Simulation summary

With r2SCAN, we obtain for Ag6Zn5Al (space group Cmmm) a shear elastic modulus of 27.6 GPa, a Young's modulus E of 76.4 GPa, a lateral contraction ratio ν of 0.38, a volumetric mass density of 8.90 g/cc, a hydrostatic bulk modulus of 109 GPa and an elastic anisotropy (universal index) of 12.
With r2SCAN, we obtain for MgRh2Si (space group P4/mmm) a minimum rhodium–silicon bond distance d_min of 2.49 angstrom and a minimum magnesium–rhodium bond distance d_min of 2.74 angstrom.
Calculations on AsTeSe3 (space group P21/m) with HSE06+SOC yield an undoped σ/τ along the least conducting axis at 300 K of 8.6 ×10¹⁸ per Ω m s, an undoped σ/τ along the least conducting axis at 600 K of 8.7 ×10¹⁸ per Ω m s and an undoped σ/τ along the least conducting axis at 900 K of 8.9 ×10¹⁸ per Ω m s.
Calculations on cubic Cu2Lu (space group Fd-3m) (cell parameters taken from LuIr2) with HSE06 yield a calculated bandgap of 0.00 eV. Experiment gives unstrained Cu2Lu (Imma) a band gap of 0 eV (a metal, no gap).
With r2SCAN, we obtain for orthorhombic NiTiSc (space group Pnma) a plasma frequency of 2.28 eV, an rms Fermi velocity ⟨v_F²⟩^(1/2) of 2.38 ×10⁵ m/s, a ρλ of 25.1 ×10⁻¹⁶ Ω m², a smallest principal plasma frequency of 2.00 eV, a highest plasma frequency ωp in any direction of 2.53 eV and a resistivity × MFP along the best axis of 19.6 ×10⁻¹⁶ Ω m².
Calculations on tetragonal Ag5Y2Si2 (space group P4/mmm) with r2SCAN+rVV10 yield a V/N of 19.1 Å^3/atom.
Calculations on tetragonal AlInP2 (space group P-4m2) ((110) in-plane biaxial strain of +1.5%) with DD-RSH-CAM yield a calculated minimum direct band gap of 2.275 eV. In the lab, In0.5Al0.5P (zincblende random alloy, F-43m) shows a smallest direct gap of 2.6 eV (film, low-temperature optical absorption).
Calculations on Ti4W2Ge5 (space group Ibam) with r2SCAN yield an interband ε2 averaged over 800–2500 nm of 41.
Calculations on tetragonal AlZrSc (space group I4mm) with r2SCAN yield a calculated bandgap of 0.00 eV.
Calculations on SrPdZnAl2 (space group I4mm) with r2SCAN (remark: without LO-TO splitting) yield a top zone-centre optical mode of 272 cm^-1.
Calculations on the (001) surface of orthorhombic In2Zr3Hf3 (space group Pmmm) (terminated by 2 Hf over ZrIn and, on the other side, terminated by ZrIn over HfZr) with r2SCAN yield a γ_avg of 1.81 J m-2 and an average of the principal surface stresses (mean of both faces, tension positive) of 2.1 N/m.
With r2SCAN, we obtain for tetragonal Rh5HfSc2B2 (space group P4/mbm) a plasma frequency of 3.47 eV, an rms Fermi velocity ⟨v_F²⟩^(1/2) of 5.83 ×10⁵ m/s, a ρλ of 24.6 ×10⁻¹⁶ Ω m², a smallest principal plasma frequency of 1.33 eV, a highest plasma frequency ωp in any direction of 5.71 eV and a resistivity × MFP along the best axis of 9.30 ×10⁻¹⁶ Ω m².